First-principles data

TlNi2S2 (space group I4/mmm, No. 139), double counting: fixed, kelvin: 600 / PBEsol+DMFT at 600 K with a fixed double counting / magnetic ions' share of the states at the poorer edge of the gap by DMFT, taken as 0 if there is no gap or a wide band sets it: 0.0 % / electronic heat capacity coefficient by DMFT: 16.0 mJ/(mol K²); vs lab value: TlNi2S2 (I4/mmm): Sommerfeld coefficient 30.55 mJ/(mol K²) (below 6 K, from the heat capacity, on a single crystal)
KCo4Se4 (space group Cmmm), double counting: fixed, kelvin: 600 / PBEsol+DMFT at 600 K with a fixed double counting / magnetic ions' share of the states at the poorer edge of the gap by DMFT, taken as 0 if there is no gap or a wide band sets it: 0.0 % / electronic heat capacity coefficient by DMFT: 109.8 mJ/(mol K²)
CsNi2Se2 (space group Cmmm, No. 65), double counting: fixed, kelvin: 600 / PBEsol+DMFT at 600 K with a fixed double counting / magnetic ions' share of the states at the poorer edge of the gap by DMFT, taken as 0 if there is no gap or a wide band sets it: 0.0 % / electronic heat capacity coefficient by DMFT: 27.5 mJ/(mol K²)
NiTa3S6 (space group Cm, No. 8), double counting: fixed, kelvin: 600 / PBEsol+DMFT at 600 K with a fixed double counting / magnetic ions' share of the states at the poorer edge of the gap by DMFT, taken as 0 if there is no gap or a wide band sets it: 0.0 % / electronic heat capacity coefficient by DMFT: 38 mJ/(mol K²)